DFT results

When Cr4 Pd1 V5 (space group P4/mmm) is calculated with r2SCAN meta-GGA, the heat of formation is 0.0 eV atom⁻¹.
When Co1 Ge1 Sn1 (space group Pmc2<sub>1</sub>) is calculated with r2SCAN meta-GGA, the heat of formation is 0.0 eV atom⁻¹.
When CaAu2Sn (space group Fm-3m) is calculated with r2SCAN meta-GGA, the heat of formation is -0.6 eV atom⁻¹.
When Fe1 Mn2 Os1 (space group P4/mmm) is calculated with r2SCAN meta-GGA, the heat of formation is 0.0 eV atom⁻¹.
In experiments on ZnTe (F-43m), the formation enthalpy is -119.2 kJ/mol (experimental value from handbooks). When zinc telluride (space group R-3m) is calculated with r²SCAN+rVV10, the heat of formation is -0.4 eV atom⁻¹.
When NaAlSeS (space group Cc) is calculated with r2SCAN meta-GGA, the heat of formation is -1.3 eV atom⁻¹.
We ran r²SCAN+U on Fe1 Gd1 K1 O3 (space group Cmcm) and found that its heat of formation is -2.4 eV atom⁻¹.
When Cs2 Hg1 S2 (space group I4/mmm) is calculated with SCAN (remark: doubtful: it includes the strain energy of another functional's geometry), the heat of formation is -1.0 eV atom⁻¹.
We ran r2SCAN meta-GGA on Ag2ZnSiS4 (space group Pc) and found that its heat of formation is -0.6 eV atom⁻¹.
When Ce1 Co1 O3 (space group Cmcm) is calculated with r²SCAN+U, the heat of formation is -2.6 eV atom⁻¹.
When SrPtCu2 (space group R3m) is calculated with r2SCAN meta-GGA, the heat of formation is -0.4 eV atom⁻¹.
As measured, I4 S1 Tl6 (P4/mnc) has a formation enthalpy of -0.5607 eV/atom (298 K, EMF). We ran HSE06 hybrid DFT on I4 S1 Tl6 (space group P4/mnc) and found that its heat of formation is -0.7 eV atom⁻¹.
We ran r2SCAN meta-GGA on Co1 Ga3 Mn2 (space group P4/mmm) and found that its heat of formation is -0.2 eV atom⁻¹.
We ran r2SCAN meta-GGA on B1 Ga1 In2 Sb4 (space group I-42m) and found that its heat of formation is 0.0 eV atom⁻¹.
When Cs1 F5 O2 W1 (space group C2) is calculated with r²SCAN+rVV10, the heat of formation is -2.6 eV atom⁻¹.
We ran r2SCAN meta-GGA on Al1 Mo1 V6 (space group Amm2) and found that its heat of formation is -0.1 eV atom⁻¹.